| Crystal | Space group | System | Functional | Remark | Result | lab value |
|---|---|---|---|---|---|---|
| La8Ni4Br7 | C2/m | - | DFT (r2SCAN) | the magnetic order is undecided | maximum local magnetic moment 0.24 μ_B; saturation magnetic polarisation Js 0.00 T; magnitude of the spin polarization at the Fermi level 0.0 %; energy of the lowest non-ferromagnetic order relative to the ferromagnetic state -4 meV per magnetic atom | - |
| Tl₃Mn₃O₃(BO₃)₂ | P321, No. 150 | - | DFT (r2SCAN) | - | calculated minimum direct band gap 0.65 eV | - |
| NaNiH₂ | P4/mmm, No. 123 | - | DFT (r2SCAN) | - | net spin moment 0.0 μB/atom | - |
| KCuBr₂Cl | I4/mcm, No. 140 | - | r2SCAN+rVV10 | the magnetic order is undecided | net spin moment 0.0 μB/atom | - |
| scheelite-type SrZnF₄ | - | - | a hybrid's calculation of manganese's light (HSE06 ΔSCF on r2SCAN+U's structure, scaled to measurement) | - | Mn²⁺ emission energy 2.18 eV | - |
| ZrBe₂ | P6/mmm, No. 191 | - | DFT-PBE | - | average volume per atom 14 Å^3/atom | - |
| GeSi₃ | P3m1, No. 156 | - | DFT (LDA) | - | calculated band-gap energy 0.3 eV | - |
| MgNi₃N | Pm3̄m, No. 221 | - | DFT (r2SCAN) | - | mass density 6.61 g cm⁻³; energy above the lowest-energy combination of other phases 107 meV per atom; cohesive energy 4.29 eV atom⁻¹; electronic DOS g(EF) 0.58 per eV per atom | - |
| CsCl-type RbH | - | - | hybrid DFT (HSE06) | - | calculated band-gap energy 3.3 eV | RbH (Fm-3m): optical gap = 4.91 eV (at an unstated temperature, by optical transmission) |
| LiB₆ | Fm3̄m, No. 225 | - | DFT-PBE | - | ΔEf 0.0 eV atom⁻¹ | - |
| tetradymite-type Sb₂SeTe₂ | - | 2D form, 2L | MACE-MPA-0+D3(BJ) (machine-learned potential) | - | cleavage energy 0.4 J m-2 | - |
| β-La | - | - | DFT-PBEsol | doubtful | average linear CTE at room temperature 3.545 10⁻⁶/K; Grüneisen parameter at room temperature 0.223 | La (P63/mmc): Grüneisen parameter = 0.7; La (double hcp, P63/mmc): linear thermal expansion coefficient = 5.2 10⁻⁶/K (polycrystal, 293 K) |
| TaNbN₂Br₂ | Pmm2, No. 25 | - | r2SCAN+rVV10 | - | minimum plasma energy over polarizations 0.28 eV; solar absorptance αs (flat surface) 59 %; negative of the ratio of the real to the imaginary part of the permittivity at 633 nm 0.00; R(633 nm) 45 % | - |
| MgSiO₃ | C2/m, No. 12 | - | DFT-PBEsol | - | static dielectric constant 12 | MgSiO3 (enstatite, Pbca): static permittivity = 8.23 |
| Mg₃ZnO₄ | P4/mmm, No. 123 | under 20 GPa | DFT (r2SCAN) | - | static dielectric constant 9 | - |
| Mg(OH)₂·H₂O | C2, No. 5 | - | r2SCAN+D3 | - | ΔEf -1.6 eV atom⁻¹ | - |
| MoAl₅ | P6₃22, No. 182 | - | DFT-PBEsol | - | ΔEf -0.2 eV atom⁻¹ | - |
| AuCu3-type YIn3 | Pm-3m | - | SevenNet-l3i5 (machine-learned potential) | - | lowest Γ-point phonon frequency excluding acoustic modes (imaginary reported as negative) 59.61 cm^-1 | - |
| CuZn₂InSe₄ | I4̄2m, No. 121 | - | DFT (r2SCAN) | - | net spin moment 0.0 μB/atom | - |
| PbCdO₂F₂ | Fdd2, No. 43 | - | hybrid DFT (HSE06) | - | calculated minimum direct band gap 1.15 eV | - |
| Cr2SnO8 | C2/m | - | r2SCAN+U | - | mass density 3.71 g cm⁻³; energy above the lowest-energy combination of other phases 39 meV per atom | Cr2SnO8 (phase not stated): density = 4.009 g/cm³ (powder, 289 K) |
| MgHf₂N₃ | R3m, No. 160 | wavelength: 633, thickness: 10 | DFT-PBEsol | - | b* 6; chroma √(a*² + b*²) 10; solar absorptance αs (flat surface) 58 %; T_vis (daylight, 10 nm thick film) 41 %; width of the hyperbolic energy window 1.11 eV; reflectance contrast between polarisations at 633 nm 24 points | - |
| Ti₂TaC₃ | P3̄m1, No. 164 | - | DFT (r2SCAN) | - | ΔEf -1.0 eV atom⁻¹ | - |
| Hf₃Ir₂Pt₁₃Sn₂ | P4/mmm, No. 123 | - | DFT-PBE | - | mass density 18.67 g cm⁻³; cohesive energy 6.35 eV atom⁻¹; electronic DOS g(EF) 0.34 per eV per atom | - |